DFT results

AlTaZrC (P-6m2) was studied in r²SCAN, where its average volume per atom equals 15.6 Å3/atom.

monoclinic sodium nickelate was studied in r²SCAN+U, where its average volume per atom equals 9.8 Å3/atom. In the lab, NaNiO2 (C2/m) shows a volume of 9.98 Å³/atom (diffraction).

GdRhIn2 (Cmcm) was studied in r²SCAN, where its average volume per atom equals 21.9 Å3/atom.

Within HSEsol, Ru2NiZr2Hf (I4mm) is found to have an average volume per atom of 16.4 Å3/atom.

Al3Ga2Sc (C2/c) was studied in r²SCAN, where its average volume per atom equals 17.0 Å3/atom.

Within PBEsol, beta-lead(IV) oxide (P4_2/mnm) ((110) biaxial strain, ε = +1%) is found to have an average volume per atom of 14.4 Å3/atom. Experimentally, unstrained PbO2 (P42/mnm) has a volume of 13.87 Å³/atom (diffraction).

Within PET-OMat-S (machine-learned potential), TaCa2O3 (Immm) (at a pressure of 16 GPa) is found to have an average volume per atom of 11.3 Å3/atom.

Within revTPSS, RhRbSe2 (R-3m) is found to have an average volume per atom of 24.0 Å3/atom.

Within r²SCAN+rVV10, InSbS3 (Pnma) is found to have an average volume per atom of 23.7 Å3/atom.

Within Stillinger-Weber (force field), β-mercuric sulfide (F-43m) (+2.4% uniaxial strain parallel to [110]) is found to have an average volume per atom of 25.3 Å3/atom. When unstrained HgS (F-43m) is measured, the volume is 25.05 Å³/atom (diffraction).

Hg2MgTe3 (Cmc2_1) was studied in MACE-MPA-0 (machine-learned potential), where its average volume per atom equals 36.2 Å3/atom.

Within HSE06, BGGS (P1) is found to have an average volume per atom of 23.9 Å3/atom.

Within r²SCAN, BaLa8Ir5 (C2/m) is found to have an average volume per atom of 34.0 Å3/atom.

Within PBEsol, SnInAu2 (R3m) is found to have an average volume per atom of 22.5 Å3/atom.

Within r²SCAN+rVV10, CaThCl6 (R-3) is found to have an average volume per atom of 29.3 Å3/atom.

Within OFR2, MoWSi2C4 (P3m1) is found to have an average volume per atom of 11.5 Å3/atom.